Calculated properties

According to r²SCAN+rVV10, EuIBr [Pnma] has an isochoric heat capacity CV at T = 50 K of 46.5 J/(mol K), an isochoric heat capacity CV at T = 100 K of 65.4 J/(mol K), an isochoric heat capacity CV at T = 200 K of 72.3 J/(mol K), an isochoric heat capacity CV at T = 298 K of 73.8 J/(mol K), an isochoric heat capacity CV at T = 600 K of 74.4 J/(mol K) and an isochoric heat capacity CV at T = 1000 K of 74.7 J/(mol K).
At the r²SCAN+rVV10 level, monoclinic YInS3 [P21/m] shows an isochoric heat capacity CV at T = 50 K of 36.0 J/(mol K), an isochoric heat capacity CV at T = 100 K of 71.5 J/(mol K), an isochoric heat capacity CV at T = 200 K of 104.0 J/(mol K), an isochoric heat capacity CV at T = 298 K of 114.5 J/(mol K), an isochoric heat capacity CV at T = 600 K of 122.0 J/(mol K) and an isochoric heat capacity CV at T = 1000 K of 123.5 J/(mol K).
According to r²SCAN+rVV10, monoclinic GaTeS3 [P21/c] has an isochoric heat capacity CV at T = 50 K of 40.0 J/(mol K), an isochoric heat capacity CV at T = 100 K of 71.0 J/(mol K), an isochoric heat capacity CV at T = 200 K of 102.0 J/(mol K), an isochoric heat capacity CV at T = 298 K of 113.0 J/(mol K), an isochoric heat capacity CV at T = 600 K of 121.5 J/(mol K) and an isochoric heat capacity CV at T = 1000 K of 123.5 J/(mol K).
When Sr2VO4 (I4/mmm) is measured, the heat capacity is 158 J/(mol K) (280.4 K, quoted from the authors' unpublished work). At the r²SCAN+U level, alpha-Sr2VO4 [I4/mmm] shows an isochoric heat capacity CV at T = 50 K of 24.5 J/(mol K), an isochoric heat capacity CV at T = 100 K of 67.2 J/(mol K), an isochoric heat capacity CV at T = 200 K of 119.0 J/(mol K), an isochoric heat capacity CV at T = 298 K of 142.8 J/(mol K), an isochoric heat capacity CV at T = 600 K of 165.2 J/(mol K) and an isochoric heat capacity CV at T = 1000 K of 170.8 J/(mol K).
According to r2SCAN, γ-ZrH [P42/mmc] has an isochoric heat capacity CV at T = 50 K of 8.0 J/(mol K), an isochoric heat capacity CV at T = 100 K of 17.4 J/(mol K), an isochoric heat capacity CV at T = 200 K of 23.0 J/(mol K), an isochoric heat capacity CV at T = 298 K of 26.2 J/(mol K), an isochoric heat capacity CV at T = 600 K of 37.2 J/(mol K) and an isochoric heat capacity CV at T = 1000 K of 44.2 J/(mol K).
When BiSe (P-3m1) is measured, the heat capacity is 55.5 J/(mol K) (298.15 K). At the r²SCAN+rVV10 level, nevskite (BiSe) shows an isochoric heat capacity CV at T = 50 K of 28.2 J/(mol K), an isochoric heat capacity CV at T = 100 K of 42.0 J/(mol K), an isochoric heat capacity CV at T = 200 K of 47.6 J/(mol K), an isochoric heat capacity CV at T = 298 K of 48.8 J/(mol K), an isochoric heat capacity CV at T = 600 K of 49.6 J/(mol K) and an isochoric heat capacity CV at T = 1000 K of 49.8 J/(mol K).
At the r²SCAN+rVV10 level, tetragonal Zn4MnTe4Se [I-4] shows an isochoric heat capacity CV at T = 50 K of 101 J/(mol K), an isochoric heat capacity CV at T = 100 K of 181 J/(mol K), an isochoric heat capacity CV at T = 200 K of 228 J/(mol K), an isochoric heat capacity CV at T = 298 K of 239 J/(mol K), an isochoric heat capacity CV at T = 600 K of 247 J/(mol K) and an isochoric heat capacity CV at T = 1000 K of 249 J/(mol K).
At the r2SCAN level, tetragonal Ag2MnGeS4 [I-4] shows an isochoric heat capacity CV at T = 50 K of 67.2 J/(mol K), an isochoric heat capacity CV at T = 100 K of 116.0 J/(mol K), an isochoric heat capacity CV at T = 200 K of 165.6 J/(mol K), an isochoric heat capacity CV at T = 298 K of 182.4 J/(mol K), an isochoric heat capacity CV at T = 600 K of 195.2 J/(mol K) and an isochoric heat capacity CV at T = 1000 K of 197.6 J/(mol K).